| compound | space group | system | method | remark | result | measured |
|---|---|---|---|---|---|---|
| PtZn3 | Pmmn | palladium-on-platinum substitution, 1-in-8 replacement | N12 | doubtful: it includes the strain energy of another functional's geometry | substitution energy E_sub 0.19 eV | - |
| La12Rh6In | Im-3 | - | DFT-r2SCAN | - | imaginary dielectric function ε2 (interband only) at 3 eV 13; imaginary dielectric function ε2 (interband only) at 5 eV 6.8 | - |
| Ca2O3Zn | Cmc2_1 | - | r²SCAN shifted to the HSE06 gap | - | photon energy hν at the 1 per micron onset of direct absorption 4.25 eV; calculated blueshift of the absorption onset from the bandgap 0.18 eV; photon energy hν at the 10 per micron onset of direct absorption 5.17 eV; direct absorption coefficient at 589 nm 0.00 per μm; ideal solar cell efficiency for a 0.5 μm thick absorber with direct absorption only 0.0 % | - |
| InMn2O6Ta | R3 | - | r²SCAN+U | without LO-TO splitting | highest phonon wavenumber at q = 0 (without LO–TO splitting) 765 cm⁻¹ | - |
| octachloronaphthalene (C10Cl8) | P2_1/c | hydrogen interstitial, μi fixed by the host's decomposition phases | r²SCAN+rVV10 with HSE06 band edges | - | formation energy (EF = Eg/2) 1.01 eV | - |
| Ag2La3N | Cmmm | - | DFT-r2SCAN | - | modulus of elasticity in shear 27.2 GPa; Young's modulus of elasticity 72.1 GPa; Poisson's ratio ν 0.32; density ρ 7.33 g cm⁻³; inverse volume compressibility 67.8 GPa; universal elastic anisotropy index 0.40 | - |
| InSCl | P21/m | - | HSE06+D3 | - | calculated energy gap 3.40 eV | - |
| Cd3Se5TeZn3 | Cm | neutral cadmium vacancy (site 2 of 3), 36-atom cell, chemical potentials of the pure elements | r²SCAN+rVV10 | doubtful: it includes the strain energy of another functional's geometry | E_f 3.46 eV | - |
| BaMoO6SrZn | F-43m | - | PET-MAD-S 1.6 (machine-learned potential) | - | lowest optical-branch frequency at the BZ center (negative for an imaginary mode) -69.73 cm⁻¹ | - |
| β-(AlxGa1−x)2O3 (x = 0.25)/β-AlGaO3, pseudomorphic on β-Al0.5Ga1.5O3(−201) | - | - | a dielectric-dependent hybrid with spin–orbit coupling | this method failed a lab check: barrier for holes | valence band offset ΔEv (positive if lower in β-AlGaO3) 0.166 eV | - |
| C2La4Se | R-3m | - | r²SCAN+rVV10 | - | ⟨q_Bader⟩(La) 1.35 e; ⟨q_Bader⟩(C) -2.03 e; ⟨q_Bader⟩(Se) -1.35 e | - |
| t-lithium manganese(III) oxide | - | - | r²SCAN+U | - | highest spin moment in any atom-centred sphere 3.30 μB; average spin splitting within 1 eV below the valence band maximum 0.079 eV; average spin splitting in the lowest 1 eV of unoccupied states 0.012 eV | LiMnO2 (Pmmn): ordered moment = 3.69 μB (for Mn, at 11 K, by neutron diffraction, on a powder) |